## wurtzite-stannite CdCu₂SiS₄
r²SCAN results
mean atomic volume: 19.1 Å³ per atom
measured: volume 19.24 Å³/atom (diffraction)

## RbCu2C3N3 (Cm)
the learned potential PET-MAD, at its own relaxed structure and not DFT's results
equilibrium volume predicted by a machine-learned interatomic potential: 19.70 Å³ per atom
MLIP formation energy (MLIP-relaxed structures): 0.073 eV/atom
MLIP energy above competing phases (MLIP-relaxed structures): 238 meV/atom

## indium scandium oxide (InScO₃) (P6₃/mmc, No. 194), in the InGaO₃ lattice
GGA-PBEsol results
lowest zone-center optical phonon frequency (negative if imaginary): 68.07 cm^-1

## pyrite-type palladium(II) fluoride
r²SCAN results
calculated lowest direct bandgap: 1.43 eV

## cesium telluride (P4/nmm, No. 129)
GGA-PBE results
enthalpy of formation: -0.99 eV/atom
measured: Cs2Te (Pnma): formation enthalpy -363 kJ/mol (at 298.15 K, by solution calorimetry)

## ruthenium dioxide (P4₂/mnm, No. 136), +1% uniaxial deformation along [001], cell otherwise fixed
r²SCAN results
DOS near E_F (about ±0.2 eV): 0.479 states/eV per atom
polarization-averaged intraband plasma energy: 3.336 eV
free-carrier plasma energy in the ab plane: 3.404 eV
ω_p ∥ c: 3.198 eV
(ρλ)_avg over directions: 15.01 10⁻¹⁶ Ω m²
product of resistivity and electron mean free path in the ab plane: 14.41 10⁻¹⁶ Ω m²
measured: RuO2 (P42/mnm): plasma energy 3.16 eV (in the basal plane, for light polarised along a, at 10 K and at room temperature, from optical reflectivity, on a single crystal); unstrained RuO2 (P42/mnm): plasma energy 5.22 eV (Drude term of Drude-Lorentz fit, bulk)

## nickel tin antimonide (Ni₃Sn₂Sb₂) (C2/m, No. 12), biaxially strained by -2% in the (100) plane
PET-OMAD-S (machine-learned potential) results
strain energy per atom: 5.614 meV/atom
average in-plane stress (tensile positive): -2.704 GPa

## lithium oxide (Fm3̄m, No. 225), +2.25% [001]/[110] shear strain
WC results
remark: without LO-TO splitting
ω_max(Γ): 546 cm^-1
measured: unstrained Li2O (antifluorite, Fm-3m): highest zone-centre phonon 520 cm⁻¹ (powder, Raman spectroscopy)

## rubidium nickel oxide (Rb₄Ni₂O₇) (P3̄m1, No. 164)
r²SCAN results
volumetric mass density: 4.01 g/cm3
E_coh per atom: 3.47 eV/atom

## Pb7Th3Si6O25 (P1)
r²SCAN results
mean atomic volume: 14.8 Å³ per atom

## niobium carbide (I4/mmm, No. 139), neutral O interstitial, 32-atom supercell at -0.8% equibiaxial strain parallel to (001), Nb-rich growth conditions
GGA-PBEsol results
E_f: 2.07 eV

## B₂NP(112̄0) slab (R3m, No. 160), thickness t = 8.6 Å
DFT-LDA results
surface electron affinity (EA): 4.89 eV